Computed values

* Fe$_{3}$O$_{16}$V$_{5}$ [P2, #3]: r2SCAN+U atomic volume 9.9 Å³/atom
* CaPt$_{2}$Sn [P4/mmm, #123]: HSE atomic volume 19.1 Å³/atom
* In$_{2}$Te$_{3}$ [P2$_{1}$/m, #11]: GGA-PBEsol atomic volume 32.2 Å³/atom; vs experimental value: In2Te3 (F-43m): volume 35.18 Å³/atom (diffraction)
* CoSiV [F$\bar{4}$3m, #216]: HSE atomic volume 12.8 Å³/atom; vs experimental value: CoSiV (Pnma): volume 12.23 Å³/atom (293 K, diffraction)
* SnGeSSe3 [P21/m], +3% biaxial strain in the (100) plane: r2SCAN+D3(BJ) atomic volume 24.6 Å³/atom
* CCrMoSi$_{2}$Y$_{2}$ [Cm, #8]: HSE atomic volume 16.5 Å³/atom
* ordered In$_{0.25}$Al$_{0.75}$P [Pmm2, #25]: r²SCAN atomic volume 21.6 Å³/atom
* Na2CO3 [P63/mmc], -1.5% biaxial strain in the (0001) plane: HSE atomic volume 12.2 Å³/atom; vs experimental value: unstrained Na2CO3 (C2/m): volume 11.52 Å³/atom (diffraction)
* GeO$_{4}$Ti [Cmmm, #65], pressurized to 10 GPa: DFT-LDA atomic volume 9.4 Å³/atom
* NiV$_{5}$ [P2/m, #10], (001)-plane biaxial strain: +1%: r²SCAN atomic volume 12.8 Å³/atom
* AgCa$_{2}$In [P4/mmm, #123]: r2SCAN-L atomic volume 26.8 Å³/atom
* AgBaLaSe$_{3}$ [P2$_{1}$/m, #11]: PET-MAD-S 1.6 (machine-learned potential) atomic volume 30.3 Å³/atom
* ilmenite-type O$_{3}$SiZn [R$\bar{3}$, #148]: r²SCAN atomic volume 9.0 Å³/atom; vs experimental value: O3SiZn (C2/c): volume 11.05 Å³/atom (diffraction)
* Pd$_{2}$TaTe$_{3}$ [P2$_{1}$/m, #11]: r2SCAN+rVV10 atomic volume 24.6 Å³/atom
* Bi1 Ce2 H3 [C2/m, no. 12]: r²SCAN atomic volume 18.4 Å³/atom
* ThFe5 [P6/mmm]: r²SCAN atomic volume 15.3 Å³/atom; vs experimental value: volume 15.34 Å³/atom (diffraction)